First-principles data

1. cubic CsK₂Sb: HSE06 + SOC Seebeck coefficient S of the undoped material at 900 K -664 μV K⁻¹
2. CaGa₂O₄ (space group Pna2₁), hydrogen at an interstitial site: DD-RSH-CAM (+/−) CTL above the VBM 5.79 eV, (+/−) CTL below the CBM 0.96 eV
3. BaAg₂HfF₈ (space group P2/m): HSE computed bandgap energy 4.34 eV
4. V₂Si (space group Pnma): r²SCAN per-atom electron population of the occupied V(3d) states 4.0, band center ε_3d − EF of occupied V states -1.92 eV, per-atom electron population of the occupied Si(3p) states 3.1, band center ε_3p − EF of occupied Si states -3.67 eV
5. Au₆ZnAl₂ (space group Fmmm): r²SCAN orbital-resolved DOS at EF for Au 5d (eV⁻¹ per Au atom) 0.073, orbital-resolved DOS at EF for Zn 3d (eV⁻¹ per Zn atom) 0.006, orbital-resolved DOS at EF for Al 3p (eV⁻¹ per Al atom) 0.30
6. antifluorite Na₂O(110)/orthorhombic MoO₃(100) junction: r2SCAN+rVV10 with HSE06 band edges valence-band edge of the film above that of the substrate 2.09 eV, conduction-band edge of the film above that of the substrate 2.48 eV
7. SrCaGe2Se4 (space group P2/m), +2.4% biaxial strain in the (001) plane: HSE computed bandgap energy 1.89 eV
8. Ta₂AuAl (space group P4mm), (110) surface plane, 10.1 Å thick film: r²SCAN vacuum work function 4.48 eV
9. ScHf2Pt9 (space group P4/mmm): r²SCAN reflectance at a wavelength of 450 nm 59 %, reflectance at a wavelength of 550 nm 54 %, reflectance at a wavelength of 633 nm 60 %, reflectance at a wavelength of 650 nm 59 %
10. SrPtGa (space group Pnma): r²SCAN ΔEf -0.87 eV/atom
11. zircon-type PrCrO₄: r²SCAN ΔEf -2.77 eV/atom
12. ScIn3S6 (space group R32): r2SCAN+rVV10 mean atomic volume 21.8 A^3/atom
13. RhSb₂ (space group P2₁/c), (100) surface plane: r2SCAN+rVV10 vacuum work function 4.82 eV
14. MnIrO6 (space group C2): r2SCAN+rVV10 mean net atomic charge of Mn from Bader analysis 2.01 e, mean net atomic charge of Ir from Bader analysis 2.46 e, mean net atomic charge of O from Bader analysis -0.74 e
15. interface of Ga₀.₆₈₇₅Al₀.₃₁₂₅N with GaN, pseudomorphic on GaN(10−10): HSE06 + SOC (remark: this method failed a lab check: barrier for holes) valence-band edge of the first layer above that of the second layer -0.173 eV
16. BaGeSiS₄ (space group P2₁/m): r2SCAN + SOC VB spin splitting 0.00 meV, spin-splitting parameter α of the valence band 0.00 eV Å, spin splitting of the conduction band 0.00 meV, k-linear conduction-band spin-splitting coefficient 0.00 eV Å
17. Cu2HfS3 (space group P21/m): HSE computed min. direct gap 1.50 eV, computed energy gap including spin-orbit interaction 1.40 eV, computed Eg^dir (with SOC) 1.50 eV
18. 1T-NbTe₂ (space group P-3m1): r2SCAN+rVV10 ΔEf -0.51 eV/atom
19. CoSn₂/ZnO(000-1): r2SCAN with HSE06 band edges (remark: this method failed its lab check) electron barrier height 0.22 eV, hole barrier height 2.28 eV
20. Ti₄Ir₂Zn₃ (space group C2/m): r²SCAN (remark: elastically unstable) elastic stiffness C44 3.4 GPa, elastic stiffness C55 16.6 GPa, elastic stiffness C66 50.5 GPa, elastic stiffness C15 -1.7 GPa, elastic stiffness C25 16.1 GPa, elastic stiffness C35 -2.1 GPa
21. MgRuO4 (space group P2/c): r²SCAN mean phonon frequency ⟨ω⟩ for Mg atoms 299 1/cm, mean phonon frequency ⟨ω⟩ for Ru atoms 267 1/cm, mean phonon frequency ⟨ω⟩ for O atoms 450 1/cm
22. Fe₃PtNi₃ (space group I4mm), (100) surface plane, 3.8 Å thick film: HSE net magnetic moment μ 1.86 μ_B/atom
23. KInCl₃ (space group P-3): r2SCAN+rVV10 shifted to the HSE06 gap refractive index extrapolated to infinite wavelength 1.78, high-frequency relative permittivity 3.18, refractive index at a wavelength of 589 nm 1.83, long-wavelength birefringence 0.076, Δn(589 nm) 0.108, Abbe number (νd) 22
24. FeCu₄In (space group F-43m): PBEsol+DMFT (remark: not the ground state) maximum long-time d-shell magnetic moment in the paramagnetic phase 2.581 μ_B, instantaneous d-shell moment (maximum over sites) 2.734 μ_B
25. CoInF6 (space group P-1): r2SCAN+U shifted to the HSE06 gap energy at which direct absorption first reaches 1 per micrometre 4.15 eV, computed absorption onset energy minus bandgap 0.15 eV, energy at which direct absorption first reaches 10 per micrometre 5.06 eV, optical absorption coefficient for vertical transitions at a wavelength of 589 nm 0.00 per μm, photovoltaic efficiency limit of a 0.5 μm film from direct optical transitions 0.0 %
26. NASICON-type CaTi₄(PO₄)₆, holes: HSE06 + SOC (remark: The holes are so heavy that they may hop rather than move in bands, which the calculation assumes) thermoelectric power at 900 K and a carrier density of 1e+18 cm⁻³ 839 μV K⁻¹, thermoelectric power at 900 K and a carrier density of 1e+19 cm⁻³ 641 μV K⁻¹, thermoelectric power at 900 K and a carrier density of 1e+20 cm⁻³ 442 μV K⁻¹, thermoelectric power at 900 K and a carrier density of 1e+21 cm⁻³ 242 μV K⁻¹
27. Ba₂ZnAsN (space group P2₁/m), (100) surface plane, BaN-terminated, with Ba beneath, from the bulk band edges: r2SCAN+rVV10 CBM depth below vacuum 1.19 eV
28. NaBaLaCl6 (space group P-31c): r2SCAN+rVV10 shifted to the HSE06 gap ordinary refractive index at 589 nm 1.66, n (E ∥ c, λ = 589 nm) 1.65
29. NaHF₂ (space group Pnnm), neutral hydrogen vacancy, periodic cell with 32 atoms: M06-SX computed energy gap between occupied and unoccupied states 5.096 eV, net spin magnetisation per cell 1 μ_B, largest local magnetic moment (spin contribution) 0.473 μ_B
30. K₃EuSb₂O₆ (space group P-3m1): r²SCAN average electron effective mass 7.00 m₀
31. L12 MnPt₃, biaxially strained by +1.6% in the (110) plane: r²SCAN mean atomic volume 15.2 A^3/atom [lab value: unstrained MnPt3 (Pm-3m): volume 14.80 Å³/atom (diffraction)]
32. TlIrH₂Cl₈ (space group P-1): r2SCAN+rVV10 hull distance 41 meV atom⁻¹, E_coh 2.86 eV/atom, theoretical density 4.17 g/cm3, ΔHf (incl. SOC) -0.766 eV/atom